Task: estimate the r2SCAN result for Sc2Se2S in Immm, #71.
Answer: hole mass (along a) 0.19 m_e, hole mass (along b) 0.56 m_e and hole mass (along c) 0.87 m_e

Q: What does PBEsol+U give for RhF4 in Fdd2, #43?
A: The highest polar longitudinal frequency is 703 cm-1.

Q: What does PBEsol give for Ta2Pt in I4/mmm, #139 (remark: without LO-TO splitting)?
A: The top optical phonon is 180 cm⁻¹.

Q: What does r²SCAN+rVV10 with HSE06 band edges give for the point defect O_Te in Ga2Te3 in Cc, #9 (on the 4a site, fractional coordinates 0.13, 0.42, 0.36)?
A: The zero phonon line (hole capture at charge -2) is 0.88 eV, the relaxation energy (hole capture at charge -2) is 0.30 eV, the mean phonon energy (hole capture at charge -2) is 19 meV, the lower bound on the Huang Rhys factor (hole capture at charge -2) is 15.8, the classical barrier to nonradiative capture (hole capture at charge -2) is 0.28 eV and the emission peak if radiative (hole capture at charge -2) is 0.58 eV.

Task: estimate the r2SCAN result for K2EuNb6F18 in R-3, #148.
Answer: quadrupole coupling size (Eu) 20.5 MHz, highest NQR line (Eu) 6.15 MHz, field gradient Vzz (Nb) -16.5 ×10²¹ V/m², field gradient's asymmetry (Nb) 0.08, quadrupole coupling size (Nb) 128 MHz and highest NQR line (Nb) 21.3 MHz

Q: What does r2SCAN give for HfRhGe in P-62m, #189?
A: The permittivity at 633 nm (ε1) is 8.4 and the permittivity at 633 nm (ε2) is 18.

Q: What does r²SCAN+rVV10 give for KAcTiS4 in P21/m, #11?
A: The mean Bader basin volume (K) is 21.9 Å³, the mean Bader basin volume (Ac) is 24.5 Å³, the mean Bader basin volume (Ti) is 9.9 Å³ and the mean Bader basin volume (S) is 34.2 Å³.

Task: estimate the r2SCAN result for Zr3Ta3N in Fd-3m, #227.
Answer: interband ε2 (3 eV) 16 and interband ε2 (5 eV) 9.8

Task: estimate the HSE06 result for KAgNpTe3 in Cmcm, #63.
Answer: calculated band gap 1.26 eV

Task: estimate the r²SCAN+rVV10 with HSE06 band edges result for the point defect V_Se in GeSb4Se7 in P-3m1, #164 (Wyckoff position 2d (1/3, 2/3, 0.65), most favorable growth conditions for the defect) (remark: further charges may be stable).
Answer: formation energy with Fermi level in mid gap 1.00 eV

Task: estimate the HSE06 result for a freestanding sheet of CdSnSCl2 in Cmcm, #63 (1 ML).
Answer: surface ionization energy 6.68 eV

Q: What does r2SCAN give for Ti3Pt2In3 in P-62m?
A: The field gradient Vzz (Ti) is 5.12 ×10²¹ V/m², the field gradient's asymmetry (Ti) is 0.25, the quadrupole coupling size (Ti) is 30.6 MHz, the highest NQR line (Ti) is 6.51 MHz, the field gradient Vzz (In) is -9.10 ×10²¹ V/m² and the field gradient's asymmetry (In) is 0.07.

Task: estimate the r²SCAN+rVV10 result for a tetragonal YB4(110)/rhombohedral CdCl2(0001) stack (remark: this method failed a lab check: work of separation).
Answer: work of separation 0.71 J/m²

Q: What does HSE06 give for PtAs2 in Pa-3, #205?
A: The energy of formation is -0.65 eV per atom.
In experiments on PtAs2 (Pa-3), the formation enthalpy is -175.7 kJ/mol (powder, 298 K, torsion effusion decomposition pressures).

Q: What does r2SCAN give for Zr6C3O2 in C2/m?
A: The elastic constant (C44) is 109 GPa, the elastic constant (C55) is 122 GPa, the elastic constant (C66) is 121 GPa, the elastic constant (C15) is -6.9 GPa, the elastic constant (C25) is 7.5 GPa and the elastic constant (C35) is -1.5 GPa.

Q: What does r²SCAN+rVV10 give for Cs2YP2S7 in C2, #5?
A: The mean Bader basin volume (Cs) is 36.8 Å³, the mean Bader basin volume (Y) is 15.0 Å³, the mean Bader basin volume (P) is 10.2 Å³ and the mean Bader basin volume (S) is 30.3 Å³.